Computed values

When zinc-blende magnesium telluride (under biaxial strain of -1% in the (111) plane) is calculated with r2SCAN, the cell volume per atom is 33.3 Å^3/atom. Experimentally, unstrained MgTe (P63mc) has a volume of 33.00 Å³/atom (diffraction).
We ran r2SCAN+rVV10 on In2SiSeS2 (P-1) and found that its cell volume per atom is 25.8 Å^3/atom.
We ran r2SCAN+U on RuMn3Sr6O14 (Amm2, no. 38) and found that its cell volume per atom is 12.5 Å^3/atom.
We ran r2SCAN on NiLu (Pm-3m, no. 221) and found that its cell volume per atom is 17.6 Å^3/atom.
We ran r2SCAN on Sc4Ni2PdCu (R-3m) and found that its cell volume per atom is 16.5 Å^3/atom.
We ran r2SCAN+rVV10 on C6H8CaN2O8S2 (P-1, no. 2) and found that its cell volume per atom is 10.5 Å^3/atom.
When MoNb2Zr (P4/mmm, no. 123) is calculated with HSE06, the cell volume per atom is 18.4 Å^3/atom.
When SnPbSTe (Cm, no. 8) is calculated with r2SCAN, the cell volume per atom is 30.3 Å^3/atom.
When AlPt2 (Fm-3m, no. 225) is calculated with vdW-DF3-opt2, the cell volume per atom is 16.1 Å^3/atom.
We ran r2SCAN on InPbCsCl6 (P312, no. 149) (under biaxial strain of +1.5% in the (0001) plane) and found that its cell volume per atom is 37.2 Å^3/atom.
When BaPb2V6O18 (C2) is calculated with r2SCAN, the cell volume per atom is 15.1 Å^3/atom.
When PtLa2Ba (R3m, no. 160) is calculated with MACE-MPA-0 (machine-learned potential), the cell volume per atom is 41.3 Å^3/atom.
We ran r2SCAN+rVV10 on WB2S4 (R-3m, no. 166) and found that its cell volume per atom is 15.6 Å^3/atom.
We ran r2SCAN on GaNi10B3 (Fm-3m, no. 225) and found that its cell volume per atom is 9.8 Å^3/atom.
We ran AM05 on Li2SrSiO4 (I-42m) and found that its cell volume per atom is 11.2 Å^3/atom.
When Heusler TiCo2Al (Fm-3m) is calculated with PBEsol, the cell volume per atom is 11.9 Å^3/atom.